First-principles data

1:2 ordered perovskite barium calcium tantalate, conduction electrons | HSE06 + SOC | Seebeck coefficient at 300 K and a carrier concentration of 1e+18 cm⁻³: -463 μV/K | Seebeck coefficient at 300 K and a carrier concentration of 1e+19 cm⁻³: -272 μV/K | Seebeck coefficient at 300 K and a carrier concentration of 1e+20 cm⁻³: -132 μV/K | Seebeck coefficient at 300 K and a carrier concentration of 1e+21 cm⁻³: -72 μV/K
orthorhombic ordered W0.5Mo0.5 in No. 67 | DFT (r2SCAN) (remark: metallic, and in good metals electrons carry most of the heat) | ratio of bulk to shear moduli (K/G): 2.05 | longitudinal wave speed c_L: 5.76 km/s | S-wave velocity V_S: 3.13 km/s | Debye velocity: 3.49 km/s | Debye temperature: 414 K | minimum lattice thermal conductivity: 1.1 W/m·K
LiH in Fm-3m | optB86b-vdW (remark: without LO-TO splitting) | highest-frequency Γ mode without LO–TO splitting: 588 cm-1; vs experiment: highest zone-centre phonon 592 cm⁻¹ (zone-centre TO phonon)
Fm-3m Ag(100) on I4/mmm BaO2(001) | r2SCAN+rVV10 | closest atomic contact across the interface: 2.27 Å | dipole-induced potential shift at the interface: 0.377 eV
monoclinic Pd4Au3Al2 in No. 12 | DFT (r2SCAN) | DOS at E_F: 0.31 per eV per atom
orthorhombic silicon(IV) selenide in No. 72, point defect Mn_Si, 1-in-12 replacement | HSE06+D3(BJ) | calculated largest eigenvalue gap in the neighborhood of the Fermi level: 1.384 eV | calculated HOMO-LUMO gap: 0.763 eV | total magnetic moment per cell: 3 μB | max. atomic spin moment m_s: 3.738 μB; vs experiment: undoped SiSe2 (phase not stated): band gap 2.4 eV
monoclinic ordered Si0.25Ge0.75O2 in No. 10 | r2SCAN+rVV10 | formation energy per atom: -2.2 eV atom⁻¹
BaLuCuSe3 in Cmcm | r2SCAN+rVV10 | Lu quadrupolar coupling constant C_Q (absolute value): 231 MHz | highest-frequency Lu NQR line: 49.1 MHz | copper electric field gradient (V_zz): -0.93 ×10²¹ V/m² | EFG asymmetry parameter η at the Cu site: 0.80 | Cu quadrupolar coupling constant C_Q (absolute value): 4.96 MHz | highest-frequency Cu NQR line: 2.73 MHz
cubic Au3HfTe4 in No. 215 | r2SCAN+rVV10 (remark: metallic, and in good metals electrons carry most of the heat) | ratio of bulk to shear moduli (K/G): 2.00 | longitudinal wave speed c_L: 2.44 km/s | S-wave velocity V_S: 1.34 km/s | Debye velocity: 1.49 km/s | Debye temperature: 144 K | minimum lattice thermal conductivity: 0.30 W/m·K
orthorhombic strontium hafnium oxide (SrHfO3) in No. 62, point defect N_O, 8d site (0.22, 0.54, 0.72) | r2SCAN with HSE06 band edges (remark: further charges may be stable) | full width at half maximum of the emission band at 300 K for electron capture at charge 0: 0.68 eV
rhombohedral Ca2LaBiO6 in No. 148 | DFT (r2SCAN) | max. polar LO freq.: 620 cm-1
monoclinic Mg2MnTiN4 in No. 10 | r2SCAN + SOC | magnetocrystalline anisotropy K: 0.022 MJ/m³ | magnetic anisotropy ΔE: 0.010 meV per magnetic atom